DFT results

[HSE06] monoclinic C7H8O5 (C2/c): theoretical E_gap = 5.38 eV
[LDA+U] orthorhombic OsP4 (C2221): theoretical E_gap = 0.58 eV; vs lab value: OsP4 (r, CdP4 type, P21/c): band gap = 0.4 eV (powder, 300 to 500 K, thermal gap, twice the resistivity activation energy, resistivity vs temperature)
[r2SCAN] monoclinic V10Co(110) surface (C2/m), 7.7 Å slab: theoretical E_gap = 0.00 eV
[GW (G0W0@r²SCAN)] orthorhombic CdInAsTe (Pmc21), start: r²SCAN: theoretical E_gap = 0.54 eV
[GW (G0W0@r²SCAN)] monoclinic Ca2V2O7 (C2/m): theoretical E_gap = 5.57 eV; vs lab value: Ca2V2O7 (P-1): band gap = 2.67 eV (powder, UV-visible absorption edge)
[r²SCAN+U] monoclinic NiAsO3 (P21/c): theoretical E_gap = 2.72 eV
[PBEsol] orthorhombic Zr2Co2Sn(110) surface (Cmmm), 14.9 Å slab: theoretical E_gap = 0.00 eV
[HSE06] Tl2SnO3 (Pnma): theoretical E_gap = 1.76 eV